r²SCAN0 run on CoMgO2 (Pmc21), -2.25% biaxial strain parallel to (001) finished: theoretical bandgap = 4.1 eV
r²SCAN+U run on MoFeO4 (P-1) finished: density ρ = 5.33 g/cm^3, energy relative to competing phases = 1 meV/atom [measured: MoFeO4 (β (MnMoO4 type, monoclinic), C2/m): density = 4.368 g/cm³ (X-ray density)]
HSE06 run on Ga2TeSe (P-6m2) finished: theoretical bandgap = 0.7 eV [measured: GaTe0.5Se0.5 (alloy, monoclinic, C2/m): band gap = 1.8 eV (nanostructure, photoluminescence)]
PBE run on matlockite-type EuOCl finished: density ρ = 6.18 g/cm^3, energy relative to competing phases = -83 meV/atom, cohesive energy (E_coh) = 4.76 eV per atom, N(E_F) = 1.78 per eV per atom [measured: density = 6.42 g/cm³]